Simulation summary

formula & space group & system & observed & method & remark & result \\
\hline
L12 Cu3Au & Pm-3m & - & formation enthalpy -28.45 kJ/mol (quoted from Orr) & DFT-PBE & - & formation energy -0.04 eV per atom \\
γ-TiAl & P4/mmm & - & - & PET-OMAD-S (machine-learned potential) & - & elastic Debye temperature 522.5 K \\
TiNb3H8 & Pm-3m & - & - & DFT-PBE & doubtful: it includes the strain energy of another functional's geometry & formation energy -0.30 eV per atom \\
Ni$_3$Si & Pm$\bar{3}$m & - & - & revPBE & - & mean Fermi velocity 1.660 10⁵ m/s \\
NaAlI$_4$ & I$\bar{4}$ & - & - & r2SCAN+rVV10 & - & density 3.55 g/cm³; cohesive energy 2.76 eV/atom \\
colquiriite-type LiSrCrF$_6$ & - & - & - & r2SCAN+U & - & formation energy -3.51 eV per atom \\
Cs2NaTbCl6 & Fm-3m & - & - & r2SCAN+rVV10 & - & density 3.62 g/cm³; energy above competing phases -29 meV/atom \\
Mn5Ga3 & P4/mmm & - & - & DFT-r2SCAN & - & density 6.93 g/cm³; cohesive energy 3.26 eV/atom; states at Fermi level 0.40 per eV per atom \\
CaFeAlO$_4$ & Ccc2 & - & - & DFT-r2SCAN & - & largest spin moment on one atom 4.010 μB \\
TaRhSb & F$\bar{4}$3m & - & - & DFT-r2SCAN & - & largest atomic moment 0.49 μB; magnetisation 0.16 T; size of the spin polarisation at Fermi level 43 %; lead of parallel spins over the best other order 21.9 meV per magnetic atom \\
K$_2$TaNbO$_6$ & Fm$\bar{3}$m & (001) in-plane biaxial strain of -2.4% & - & DFT-PBE & - & volume 12.5 Å³ per atom \\
V$_3$WMn$_8$Al$_2$Si$_2$ & P4/mmm & - & - & DFT-r2SCAN & with spin-orbit coupling & energy above competing phases 63 meV/atom \\